{"formula": "HfNiC", "sg": "P-62m", "xc": "DFT-r2SCAN", "mean interband ε2 from 800 to 2500 nm": 28}
{"formula": "YBiO4", "sg": "P2/c", "xc": "DFT-r2SCAN", "isochoric specific heat at 298 K [J/(g K)]": 0.328}
{"formula": "Pb2CuO(PO4)(SO4)", "sg": "P21/m", "case": "V_O, Wyckoff 2e, x = 0.11, y = 0.25, z = 0.58, equilibrated with the competing phases the compound would decompose into", "xc": "r²SCAN with HSE06 band edges", "remark": "further charges may be stable", "formation energy with Fermi level in mid gap [eV]": 1.29}
{"formula": "AgGa2AsSe2", "sg": "I-4m2", "xc": "r²SCAN+rVV10 and r²SCAN", "largest longitudinal e [C/m²]": 0.11, "size of hydrostatic d [pC/N]": 0.0, "largest thickness coupling k2 [%]": 0.1, "largest shear thickness coupling k2 [%]": 0.6, "largest clamped film e31f [C/m²]": 0.15, "largest harvesting figure [GPa]": 0.2}
{"formula": "MnTiMoO6", "sg": "P42nm", "xc": "r²SCAN+SOC", "orbital moments (spins along c, Mn) [μB]": -0.017, "orbital moments (spins along c, Mo) [μB]": -0.033, "orbital moments (spins along a, Mn) [μB]": -0.009, "orbital moments (spins along a, Mo) [μB]": -0.030}
{"formula": "chalcopyrite CuGaSe2", "sg": "I-42d", "case": "interstitial Se", "xc": "DD-RSH-CAM", "zero phonon line (electron capture at charge +1) [eV]": 1.46, "mean phonon energy (electron capture at charge +1) [meV]": 20}
{"formula": "Ti4SnSe6Te4", "sg": "P3m1", "case": "at the lattice parameters of Hf4SnSe6Te4", "xc": "r²SCAN+rVV10", "mean distance to the nearest neighbour [Å]": 2.683, "mean distance from the Ti site to its 6 nearest neighbours [Å]": 2.689}
{"formula": "MnPd14Au", "sg": "P4/mmm", "xc": "DFT-r2SCAN", "remark": "metallic, and in good metals electrons carry most of the heat", "bulk over shear modulus": 3.25, "longitudinal sound speed [km/s]": 4.56, "transverse sound speed [km/s]": 2.13, "mean sound speed [km/s]": 2.40, "Debye temperature [K]": 289, "minimum lattice thermal conductivity [W/(m K)]": 0.80}
{"formula": "Zr3TiNb2N6", "sg": "C2/m", "xc": "SevenNet-0 (machine-learned potential)", "volume [Å³/atom]": 12}
{"formula": "ScCrAsO6", "sg": "P42nm", "xc": "r²SCAN+U", "remark": "has imaginary modes; without LO-TO splitting", "highest zone-center phonon [cm-1]": 821}
{"formula": "NiAg2Cu4", "sg": "I4mm", "case": "(1 0 0) surface, 6.9-Å-thick slab", "xc": "DFT-PBEsol", "density of states within about 0.2 eV of the Fermi level [states/eV per atom]": 0.510}
{"formula": "Cs2KTaTe4", "sg": "I-42m", "xc": "r²SCAN+rVV10", "nearest neighbours (Ta–Te) [Å]": 2.62, "nearest neighbours (K–Te) [Å]": 3.43, "nearest neighbours (Cs–Te) [Å]": 3.73}
{"formula": "W2IrCo", "sg": "P4/mmm", "xc": "PET-OMat-S (machine-learned potential)", "volume [Å³/atom]": 14}
{"formula": "WMnP", "sg": "Pnma", "xc": "DFT-r2SCAN", "sizes of spin moments (with spin-orbit coupling, W) [μB]": 0.26, "sizes of spin moments (with spin-orbit coupling, Mn) [μB]": 2.10}
{"formula": "CaFe(NO)(CN)5·4H2O", "sg": "P-1", "xc": "r²SCAN+rVV10", "shear modulus [GPa]": 9.7, "Young's modulus [GPa]": 25.1, "Poisson ratio": 0.29, "density [g/cm³]": 1.82, "hydrostatic bulk modulus [GPa]": 18.9, "universal anisotropy index": 1.9}
{"formula": "SrMgCu2Zn2", "sg": "P-3m1", "xc": "DFT-r2SCAN", "mean Bader basin volume (Sr) [Å³]": 21.0, "mean Bader basin volume (Mg) [Å³]": 6.1, "mean Bader basin volume (Cu) [Å³]": 22.3, "mean Bader basin volume (Zn) [Å³]": 22.2}
{"formula": "ordered GeSe0.5Te0.5", "case": "freestanding sheet, in-plane ε_xx = ε_yy = +1.5%", "xc": "DFT (LDA)", "energy relative to the unstrained cell [meV/atom]": 3.853, "mean in-plane stress, positive in tension [N/m]": 0.963}
{"formula": "Na2CoSi4O10", "sg": "P-1", "xc": "r²SCAN+U", "elastic constant (C44) [GPa]": 31.1, "elastic constant (C55) [GPa]": 35.6, "elastic constant (C66) [GPa]": 37.6, "elastic constant (C14) [GPa]": 2.1, "elastic constant (C15) [GPa]": -10.7, "elastic constant (C16) [GPa]": -7.3}
{"formula": "BaZn2(BO3)2", "sg": "P212121", "case": "(0 3 1) surface", "xc": "DFT-r2SCAN", "remark": "perhaps lowered by a distortion", "surface energy [J/m2]": 0.8}
{"formula": "InSnSe3", "sg": "P-31m", "xc": "HSE06+D3(BJ)", "remark": "doubtful: it includes the strain energy of another functional's geometry", "formation energy [eV/atom]": -0.4}
{"formula": "K3LiMg2Ge2O8", "sg": "Pca21", "xc": "r²SCAN+rVV10", "calculated band gap [eV]": 4.1}
{"formula": "InHfSbO6", "sg": "P-31c", "xc": "DFT-HSE06", "calculated band gap [eV]": 4.0}
{"formula": "Mg2Ga5", "sg": "C2/m", "xc": "DFT-r2SCAN", "bulk modulus [GPa]": 57}
{"formula": "kesterite copper zinc tin sulfide", "xc": "DFT-r2SCAN", "shear modulus [GPa]": 32.1, "Young's modulus [GPa]": 84.5, "Poisson ratio": 0.32, "density [g/cm³]": 4.60, "hydrostatic bulk modulus [GPa]": 77.1, "universal anisotropy index": 0.91, "lab value": "density 4.56 g/cm³ (kesterite), bulk modulus 74 GPa (ordered kesterite, 300 K, high-pressure powder XRD)"}